Computed values

| crystal | symmetry | case | functional | result | experiment |
|---|---|---|---|---|---|
| ScCuSe₂ | P3m1, trigonal | interstitial H | the study of a defect (r2SCAN, against HSE06's band edges) | defect formation energy at mid-gap under the most favorable growth conditions 1.92 eV | - |
| IrAg | P4/mmm, tetragonal | - | WC | magnetization M 0.00 μ_B/atom | - |
| PtZnSb | F-43m | - | r²SCAN | solar absorptivity of a planar surface 39 %; −ε′/ε″ (633 nm) 0.19; power reflection coefficient at 633 nm 46 %; luminous transmittance in daylight (10 nm film) 39 % | - |
| CsHf₂O₆H₃ | R3, rhombohedral | - | r²SCAN | cell volume per atom 14.4 Å³ per atom | - |
| Ar₃Rb₂K₄Te₃ | I4/mmm, tetragonal | - | r²SCAN | ρ_calc 3.04 g/cm^3; E_hull (compound itself excluded from the hull) 33 meV atom⁻¹; E_coh 1.88 eV/atom | - |
| AlLiBr₄ | Cmmm, orthorhombic | (100)-oriented surface, 16.8 Å thin film | PW91 | surface EA 5.36 eV | - |
| Li₃Sb | Fm3̄m, cubic | -1.5% uniaxial strain parallel to [111] | PBEsol | cell volume per atom 16.8 Å³ per atom | unstrained Li3Sb (Fm-3m): volume 17.64 Å³/atom (diffraction) |
| Cs2Cr3ZrO12 | R32 | - | r²SCAN | magnetization M 0.00 μ_B/atom | - |
| HfGe₂SiO₈ | Pm, monoclinic | - | vdW-DF2 | hole effective mass mh* harmonically averaged over directions 1.684 mₑ | - |
| Ca₂Rb₂SbAs | P4mm, tetragonal | - | HSE06 | theoretical min. direct gap 2.17 eV | - |
| AuRb | Pm3̄m, cubic | -1.5% biaxial strain parallel to (001) | PBEsol | strain energy Es 1.092 meV atom⁻¹; mean in-plane stress σ∥ (positive = tensile) -0.346 GPa | - |
| BaN₃Cl | P2₁/m, monoclinic | - | HSE06 | formation enthalpy -0.92 eV/atom | - |